| compound | symmetry | system | method | remark | result | experiment |
|---|---|---|---|---|---|---|
| Cs2MgSn3Se8 | P212121 | - | r2SCAN0 | - | cell volume per atom 35 Å3/atom | volume 33.29 Å³/atom (293 K, diffraction) |
| tetragonal K3SeO4F | I4/mcm | - | DFT-r2SCAN | - | me* 0.67 m₀ | - |
| monoclinic Y2Cr3Si4 | P21/c | - | DFT-r2SCAN | - | largest on-site spin moment (sphere-integrated) 2.93 Bohr magnetons; average spin splitting in the highest 1 eV of occupied states 0.046 eV; splitting between spin-up and spin-down bands averaged over the bottom 1 eV of empty states 0.045 eV; maximum spin polarisation of the current 20 %; total energy of the lowest non-AM ordering minus that of the lowest AM ordering 8.8 meV per magnetic atom | - |
| monoclinic SrCaMnGaO5 | C2 | - | r2SCAN+U | - | spontaneous polarisation 36.6 μC/cm²; switching energy barrier ΔE (upper limit) 62.1 meV per atom | - |
| rhombohedral K4HgP2 | R-3m | - | r2SCAN+rVV10 | - | centroid of the K-projected phonon DOS 103 1/cm; centroid of the Hg-projected phonon DOS 69 1/cm; centroid of the P-projected phonon DOS 197 1/cm | - |
| monoclinic Mo2Cr2C3 | C2/m | -0.75% uniaxial strain along [010] | DFT-PBEsol | - | density of electronic states g(E) within roughly 0.2 eV on either side of the Fermi level 0.644 states/eV per atom; strain-induced change in total energy 0.660 meV per atom; σ (uniaxial, tension positive) -2.750 GPa | - |
| TcP3(100) on a BiTaO4(110) substrate | - | - | r2SCAN+rVV10 with HSE06 band edges | - | valence band discontinuity ΔEv (positive if higher in TcP3) 2.19 eV; conduction band discontinuity ΔEc (positive if higher in TcP3) -1.08 eV | - |
| rhombohedral TiVO3 | R3c | - | r2SCAN+U | - | ρ_calc 4.69 g/cm³ | - |
| tetragonal Li3NbO4 | I4/mmm | at 4.5 GPa | DFT-PBEsol | doubtful | average electronic part of the relative permittivity 4.984; directionally averaged long-wavelength refractive index 2.232 | - |
| cubic Li3MnAu4Sn4 | P-43m | - | DFT-r2SCAN | - | cell volume per atom 21 Å3/atom | - |
| pyrochlore Cd2Os2O7 | - | - | DFT-r2SCAN | - | magnetic moment per atom 0.0 μB/atom | - |
| PdAgAu6 | Amm2 | - | DFT-r2SCAN | - | CIE 1976 lightness 80; colour parameter a* 4; CIELAB yellow-blue coordinate b* 6; C* (CIELAB color) 7 | - |
| rutile SnO2 | - | Ni_Sn defect | DFT-HSE06 | - | zero-phonon energy for electron capture at a centre of charge 0 1.52 eV; reorganisation energy λ for electron capture by a centre of charge 0 0.93 eV; average phonon energy for electron capture in charge state 0 75 meV; lower bound on the electron–phonon coupling strength (Huang–Rhys S) for electron capture at defect charge 0 12.4; classical electron capture barrier for charge state 0 0.09 eV | - |
| orthorhombic CaCu2AgAl2 | Cmmm | - | DFT-r2SCAN | - | EFG Vzz (Ca) -1.08 ×10²¹ V/m²; Ca-site field-gradient asymmetry parameter 0.84; Ca quadrupolar coupling magnitude 1.06 MHz; highest-frequency Ca NQR line 0.210 MHz; EFG Vzz (Cu) -2.22 ×10²¹ V/m²; Cu-site field-gradient asymmetry parameter 0.70 | - |
| cubic Ti6Ir7Al16 | Fm-3m | - | DFT-r2SCAN | has imaginary modes; without LO-TO splitting | highest phonon wavenumber at q = 0 (without LO–TO splitting) 413 1/cm | - |
| MgHf3Pd4 | P4/mmm | - | AM05 | - | density of electronic states g(E) within roughly 0.4 eV on either side of the Fermi level 0.832 states/eV per atom | - |
| InMoO | P-3 | - | DFT-r2SCAN | - | ρ_calc 7.53 g/cm³; formation energy with respect to competing phases 70 meV per atom; atomisation energy per atom 4.63 eV atom⁻¹; DOS at EF 0.29 per eV per atom | - |
| tetragonal BaCrF4 | I4/mcm | - | r2SCAN+U | - | me* 0.74 m₀ | - |
| film of AlInAs2(100) [zincblende (110)] on YCuO2(11-22), coincidence cell 2 | - | - | r2SCAN+rVV10 | - | work of separation 1.41 J m⁻²; d_min (film–substrate) 1.75 angstrom; interfacial dipole 0.707 eV | - |
| BaCa3S4 | P4/mmm | - | DFT-PBEsol | - | elastic stiffness constant C33 125.8 GPa; elastic stiffness constant C44 26.30 GPa; polycrystalline Poisson's ratio ν (Hill average) 0.244; longitudinal sound velocity vl (polycrystalline) 5.635 km s⁻¹; transverse elastic wave velocity in the polycrystal 3.281 km s⁻¹; θD from elastic constants 369.7 K | - |
| tetragonal Zr2ZnGa | P4/mmm | - | DFT-r2SCAN | - | Zr 4d contribution to N(EF) in states per eV per Zr atom 1.21; Zn 3d contribution to N(EF) in states per eV per Zn atom 0.012; Ga 4s contribution to N(EF) in states per eV per Ga atom 0.017; Ga 4p contribution to N(EF) in states per eV per Ga atom 0.27 | - |
| TcFe2P | I-4 | double counting: fixed, bands: pbesol, kelvin: 600 | PBEsol+DMFT at 600 K with no U on the anions and a fixed double counting | - | proportion of states on the magnetic ions at the poorer edge of the DMFT band gap, defined as 0 if the gap is absent or set by a broad band 0.00 % | - |
| film of K3As(0001) on SrTiO3(110) | - | - | r2SCAN+rVV10 | - | work of separation 0.504 J m⁻²; d_min (film–substrate) 2.60 angstrom; interfacial dipole -1.85 eV | - |
| O-form P2O5 | - | N_O defect, site 16b at 0.07 0.36 0.47 | r2SCAN with HSE06 band edges | further charges may be stable | zero-phonon energy for electron capture at a centre of charge 0 4.95 eV; reorganisation energy λ for electron capture by a centre of charge 0 1.25 eV; average phonon energy for electron capture in charge state 0 96 meV; lower bound on the electron–phonon coupling strength (Huang–Rhys S) for electron capture at defect charge 0 13.0; classical electron capture barrier for charge state 0 2.73 eV; emission peak energy for radiative electron capture in charge state 0 3.70 eV | - |
| orthorhombic CuAuIn | Imma | - | DFT-r2SCAN | - | ρλ along the worst axis 12.9 ×10⁻¹⁶ Ω m² | - |
| tetragonal RaCo2CmO5 | P4/mmm | - | r2SCAN+U | - | unsigned on-site spin magnetic moment (Co, w/ SOC) 2.34 Bohr magnetons; Cm spin moment magnitude (with SOC) 6.16 Bohr magnetons | - |
| PbIn2PaBr8 | P2/m | - | r2SCAN+rVV10 | - | Pa magnetic moment 0.96 Bohr magnetons | - |
| hexagonal Ni3In | P63/mmc | tin dissolved at low concentration | DFT-r2SCAN | it replaces In; with a chemical potential of -0.44 eV for the replaced atom | impurity solution energy relative to its pure element -0.78 eV | - |
| orthorhombic MgRhIr2 | Imm2 | - | DFT-r2SCAN | - | plasma energy ħω_p along a 7.2 eV; b-axis plasma energy 3.7 eV; ωp (E ∥ c) 5.6 eV | - |
| tetragonal TaO2 | I41/a | - | DFT-r2SCAN | - | highest lattice vibrational frequency 791 1/cm; phonon band center 353 1/cm; Debye temperature from the mean phonon frequency 677 K; largest frequency gap in the phonon band structure 82 1/cm; E_ZPE 65.6 meV per atom; gravimetric heat capacity at constant volume (298 K) 0.270 J/(g K) | - |
| tetragonal Hf2Ni2InBi | I-42d | at 600 K | DFT-r2SCAN | - | phonon frequency below which 50% of the heat is carried for a grain size of 100 nm 70 1/cm; phonon frequency below which 90% of the heat is carried for a grain size of 100 nm 115 1/cm | - |
| monoclinic CuNb2O6 | P21/c | (001) surface, ending in O over 2 O, from the bulk band edges | DFT-r2SCAN | - | surface ionisation energy 7.5 eV | - |